DFT results

Within HSE06, TaCrMo₂N₄ in P-3m1, No. 164 is found to have a volume of 10 Å³ per atom. Within SevenNet-l3i5 (machine-learned potential), Cu₃Ti₂ in P4/nmm, No. 129 is found to have a volume of 14 Å³ per atom. In the lab, it shows a volume of 13.67 Å³/atom (diffraction). Within r2SCAN, Be₉Co₂Ge in P-4m2, No. 115 is found to have a volume of 8 Å³ per atom. carbon dioxide in P4₂/mnm, No. 136 was studied in r²SCAN+rVV10 (remark: doubtful), where its volume equals 13 Å³ per atom. Experiment gives CO2 (Pa-3) a volume of 14.82 Å³/atom (150 K, diffraction). C₁₉Cr₂Fe₃O₁₉Sb₂ in P-1, No. 2 (-3% uniaxial deformation along [010]) was studied in rVV10 (remark: doubtful: the cell isn't fully relaxed), where its volume equals 15 Å³ per atom. When unstrained C19Cr2Fe3O19Sb2 (P-1) is measured, the volume is 16.67 Å³/atom (293 K, diffraction). Within r2SCAN, AlZn₂Pd₆La₃ in P-3m1, No. 164 is found to have a volume of 21 Å³ per atom. Within r2SCAN, Sc₅N₄H in I4/m, No. 87 is found to have a volume of 12 Å³ per atom. Within MACE-MPA-0 (machine-learned potential), YGaK₂O₄ in P2/m, No. 10 is found to have a volume of 15 Å³ per atom. Sr3In2P4 in Pnnm was studied in r²SCAN+D4, where its volume equals 27 Å³ per atom. Within MACE-MPA-0 (machine-learned potential), Al₂IrCo in P4/mmm, No. 123 (2/2 SL) is found to have a volume of 13 Å³ per atom. Within r²SCAN+rVV10, CuBaSb₂ in P4/nmm, No. 129 is found to have a volume of 29 Å³ per atom. Within rev-vdW-DF2, Sn₂Cd₂SeTe₃ in R3m, No. 160 is found to have a volume of 30 Å³ per atom. C₈H₆BrN₃O₂ in P-1, No. 2 (ε_biax = +1.2% in the (001) plane) was studied in r²SCAN+D3(BJ), where its volume equals 11 Å³ per atom. Measurements on unstrained C8H6BrN3O2 (P-1) find a volume of 11.27 Å³/atom (298 K, diffraction). Within r²SCAN+SOC, Ga₂Se₂Te in I4₁md, No. 109 (-0.5% uniaxial deformation along [001]) is found to have a volume of 29 Å³ per atom. Experimentally, unstrained Ga2Se2Te (I41md) has a volume of 28.26 Å³/atom (diffraction). Within r²SCAN+rVV10, C13H13Cl3CuN4O2 in P-1 is found to have a volume of 10 Å³ per atom. Within HSE06, ZnMg₃O₄ in Cmmm, No. 65 is found to have a volume of 9 Å³ per atom. C₁₄H₂₀MnN₂S₁₀ in P-1, No. 2 was studied in rVV10, where its volume equals 13 Å³ per atom. BiMgKBr₆ in P312, No. 149 (at a pressure of 3 GPa) was studied in r2SCAN, where its volume equals 31 Å³ per atom. Within HSEsol+SOC, AlRh₂Ti in I4/mmm, No. 139 is found to have a volume of 14 Å³ per atom. C₁₃H₁₈N₂O₄ in P-1, No. 2 was studied in r²SCAN+rVV10, where its volume equals 9 Å³ per atom. Within r2SCAN, Mg2Rh4Si3 in Cmce is found to have a volume of 15 Å³ per atom. 2H-copper aluminum oxide in P6₃/mmc, No. 194 (ε_biax = +1.5% in the (10-10) plane) was studied in AM05, where its volume equals 10 Å³ per atom. In experiments on unstrained CuAlO2 (P63/mmc), the volume is 9.99 Å³/atom (diffraction). Pt₃Fe₅ in I-4m2, No. 119 was studied in r2SCAN, where its volume equals 14 Å³ per atom. Au₈Ni in I4/mmm, No. 139 was studied in r²SCAN+rVV10, where its volume equals 17 Å³ per atom.